Computed values

Crystal & Symmetry & System & Functional & Remark & Result & measured \\
\hline
PtSe2Cl2 & C2/m & - & r2SCAN+rVV10 & - & mean Bader charge (Pt) 0.46 e; mean Bader charge (Se) 0.18 e; mean Bader charge (Cl) -0.41 e & - \\
In0.8125Ga0.1875As0.375P0.625/In0.375Ga0.625As on InP(001) & - & - & HSE06+SOC & - & electron barrier from the first layer into the second -0.172 eV; hole barrier from the first layer into the second -0.281 eV; calculated first layer's gap 1.055 eV; calculated second layer's gap 0.602 eV & - \\
AgHSe & Cc & - & PET-OMAD-S (machine-learned potential) & - & energy of formation -0.02 eV/atom & - \\
ZrMoO4 & Cmmm & neutral Mo vacancy, 24-atom cell & OFR2 & - & density of states within about 0.4 eV of the Fermi level 0.191 states/eV per atom; spin polarisation near the Fermi level 61.76 %; net spin moment of the cell 2 μB; largest spin moment on one atom 1.450 μB & - \\
Fe$_{0.767}$Co$_{0.233}$Al & Pm$\bar{3}$m & configurationally random alloy & r²SCAN & - & energy of formation -0.26 eV/atom & - \\
ζ-V$_4$C$_3$ & - & - & r²SCAN & - & energy of formation -0.58 eV/atom & - \\
Hf$_6$Sb$_2$N & P2$_1$2$_1$2 & - & r2SCAN, with faces that a learned potential relaxed and DFT didn't & - & formation energy of a 5 nm particle, from slabs that a learned potential relaxed and DFT didn't -0.451 eV per atom & - \\
Rb$_3$TlMn$_2$Br$_8$ & P$\bar{3}$m1 & - & HSE & - & calculated least direct gap 4.49 eV; calculated band gap with spin-orbit coupling 4.18 eV & - \\
NaCaCrH$_6$ & F$\bar{4}$3m & - & r2SCAN-L & - & largest spin moment on one atom 2.798 μB & - \\
Cu3Au-type TiPt$_3$ & - & dilute As dopant & r²SCAN & it replaces Ti; with a chemical potential of -3.2 eV for the replaced atom & heat of solution from its element 0.70 eV & - \\
Bi$_2$FeF$_{11}$ & Ibam & - & r2SCAN+U & - & states at the Fermi level 0.13 per eV per atom & - \\
La$_4$Ni$_2$Pd$_5$ & P2/m & - & r²SCAN & - & elastic constant (C44) 23.2 GPa; elastic constant (C55) 19.4 GPa; elastic constant (C66) 22.7 GPa; elastic constant (C15) -9.1 GPa; elastic constant (C25) -3.5 GPa; elastic constant (C35) -4.5 GPa & - \\
SrAl$_2$Ge$_2$ & P$\bar{3}$m1 & - & r²SCAN & may be too low, without LO-TO splitting & highest phonon frequency 334 cm-1 & - \\
BAs(110) [F$\bar{4}$3m] deposited on CaSnO$_3$(001) [Pnma] & - & - & r2SCAN+rVV10 & - & work of separation 2.53 J/m²; shortest distance across 1.41 Å; interface dipole 1.82 eV & - \\
amorphous La2Hf2O7 & - & Mo on Hf's site & HSE & this method failed its lab check; a learned potential made the glass & standard deviation over sites of the transition level above valence band (+2/+1) 0.19 eV; standard deviation over sites of the transition level above valence band (+1/0) 0.28 eV; standard deviation over sites of the transition level above valence band (0/-1) 0.29 eV & - \\
CaLa$_3$Ir$_2$ & Ibam & - & r²SCAN & - & colour CIELAB (L*) 68; colour CIELAB (a*) 9; colour CIELAB (b*) -1; colour CIELAB (C*) 9 & - \\
coesite (SiO2) & C2/c & holes & HSE06+SOC & - & Seebeck coefficient at 300 K (doping 1e+18 per cm³) 672 μV/K; Seebeck coefficient at 300 K (doping 1e+19 per cm³) 474 μV/K; Seebeck coefficient at 300 K (doping 1e+20 per cm³) 280 μV/K; Seebeck coefficient at 300 K (doping 1e+21 per cm³) 118 μV/K & - \\
Pd$_3$In & Pm$\bar{3}$m & +0.75% equibiaxial strain in (111) & r2SCAN+SOC & - & calculated band gap 0.00 eV & - \\
c-Hf$_3$N$_4$ & - & C replacing N & r2SCAN with HSE06 band edges & - & transition level above valence band (+1/-1) 0.57 eV; transition level below conduction band (+1/-1) 1.38 eV & - \\
C$_{14}$H$_{15}$O$_{22}$S$_4$Sc$_3$ & P$\bar{1}$ & - & r2SCAN+rVV10 & - & elastic constant (C11) 45.2 GPa; elastic constant (C12) 20.7 GPa; elastic constant (C13) 21.7 GPa; elastic constant (C22) 61.2 GPa; elastic constant (C23) 12.5 GPa; elastic constant (C33) 78.0 GPa & - \\
CsLiNbCl$_6$ & P$\bar{3}$1c & - & HSE & - & sizes of the largest moments within atomic spheres (Nb) 0.65 μB & - \\
Nb$_2$W$_5$Mo$_5$ & C2/m & Re replacing W (next to 3 Mo, 2 Nb and 3 W), 6.67% Re substitution & GGA-PBEsol & - & density of states within about 0.4 eV of the Fermi level 0.506 states/eV per atom & - \\
FeTe & P6$_3$/mmc & - & r2SCAN with spin-orbit coupling in second variation & - & orbital moment of the most magnetic atom in r2SCAN 0.109 μB & - \\
CaFeO$_2$ & P$\bar{4}$2$_1$m & - & r²SCAN & without scattering by spins & lattice thermal conductivity along a at 300 K by the Boltzmann equation in r2SCAN 8.03 W/(m K); lattice thermal conductivity along b at 300 K by the Boltzmann equation in r2SCAN 8.03 W/(m K); lattice thermal conductivity along c at 300 K by the Boltzmann equation in r2SCAN 4.88 W/(m K); mean lattice thermal conductivity with one isotope of each element at 300 K by the Boltzmann equation in r2SCAN 7.01 W/(m K); lattice thermal conductivity in its best direction at 300 K by the Boltzmann equation in r2SCAN 8.03 W/(m K) & - \\
ZnBeSe$_2$ & Pmc2$_1$ & - & r²SCAN & - & mean Bader basin volume (Zn) 14.2 Å³; mean Bader basin volume (Be) 2.4 Å³; mean Bader basin volume (Se) 31.4 Å³ & - \\
Sr$_2$SnO$_4$ & Fddd & - & r²SCAN & - & calculated band gap 3.04 eV & Sr2SnO4 (Cmce): optical gap = 4.6 eV (roughly, at an unstated temperature, by optical absorption) \\
Ni$_4$Fe$_2$O$_{11}$ & R3m & - & r2SCAN+U & - & bulk modulus 154 GPa & - \\
Ca$_2$As$_3$ & P2/c & - & r²SCAN & - & bulk modulus 46 GPa & - \\
Sc$_2$Te$_3$(001) [Fddd] deposited on PbZrO$_3$(100) [Pbam] & - & - & r2SCAN+rVV10 & - & work of separation 0.54 J/m²; shortest distance across 1.95 Å; interface dipole 0.53 eV & - \\
VH$_2$(110) [Fm$\bar{3}$m]/Ag$_2$O$_3$(010) [Fdd2] interface & - & - & r2SCAN+rVV10 with HSE06 band edges & this method failed a lab check: a barrier's change between two metals on one substrate & electron barrier 0.36 eV; hole barrier 1.34 eV & - \\
CaAu$_2$In$_2$ & P2$_1$/m & - & r²SCAN & metallic, and in good metals electrons carry most of the heat & bulk over shear modulus 2.84; longitudinal sound speed 3.13 km/s; transverse sound speed 1.53 km/s; mean sound speed 1.72 km/s; Debye temperature 179 K; minimum lattice thermal conductivity 0.42 W/(m K) & - \\
Ba3Y4O9 & R32 & - & r²SCAN & - & volume 17.1 Å³/atom & - \\